First-principles data

According to PET-OMAD-S+D3(BJ) (machine-learned potential), GaAl4AsSb4 [Imm2] has a volume of 27 Å³/atom.
At the r²SCAN level, ordered K0.75Na0.25H [No. 65] shows a volume of 20 Å³/atom.
At the PBEsol level, TlPS3 [No. 71] shows a volume of 24 Å³/atom. As measured, it has a volume of 24.65 Å³/atom (diffraction).
At the r²SCAN level, Pt6AuB3 [P1] shows a volume of 14 Å³/atom.
According to r²SCAN, Ba3LaCd4 [No. 123] has a volume of 36 Å³/atom.
According to r²SCAN, Pd3Au2Sn2 [No. 166] has a volume of 18 Å³/atom.
According to rVV10, SnMoS2Se2 [No. 6] (at 4 GPa) has a volume of 22 Å³/atom.
According to r2SCAN+U, Ba2FeF6 [No. 64] has a volume of 18 Å³/atom.
According to r2SCAN+rVV10, RbMgUTe3 [No. 11] has a volume of 38 Å³/atom.
At the r²SCAN level, Y2CoIr4Si3 [No. 115] shows a volume of 17 Å³/atom.
According to r2SCAN+rVV10, C18H12FNO3 [No. 2] has a volume of 9 Å³/atom.
At the PBEsol level, Cd2SiS4 [No. 121] shows a volume of 24 Å³/atom.
At the r2SCAN+U level, Lu2BiGa3Mo2O12 [No. 142] shows a volume of 12 Å³/atom.
At the r2SCAN+rVV10 level, TlGdTe2 [No. 166] shows a volume of 35 Å³/atom.
According to r2SCAN+U+rVV10, Tl2CrCl4 [No. 139] has a volume of 27 Å³/atom.
At the MACE-MPA-0 (machine-learned potential) level, AuCu [No. 221] shows a volume of 15 Å³/atom. In experiments on AuCu (P4/mmm), the volume is 14.39 Å³/atom (diffraction).
At the r2SCAN+rVV10 level, Ga3Al2P3As2 [R3m] shows a volume of 21 Å³/atom.
At the r²SCAN level, SbAs [No. 62] shows a volume of 29 Å³/atom. When SbAs (R-3m) is measured, the volume is 25.35 Å³/atom (diffraction).
At the r2SCAN+rVV10 level, Cs2PuSe2Cl2 [No. 139] shows a volume of 37 Å³/atom.
At the LDA level, Ti2CrN3 [No. 139] shows a volume of 9 Å³/atom.
At the r²SCAN level, La8Co2N [No. 12] shows a volume of 30 Å³/atom.
According to PBEsol, Sc2HfGa [No. 123] has a volume of 20 Å³/atom.
At the rev-vdW-DF2 level, AgF [No. 63] shows a volume of 15 Å³/atom. Experiment gives AgF (Fm-3m) a volume of 14.89 Å³/atom (diffraction).
At the PBEsol level, Mn3FeCoPd2Ni [No. 12] shows a volume of 13 Å³/atom.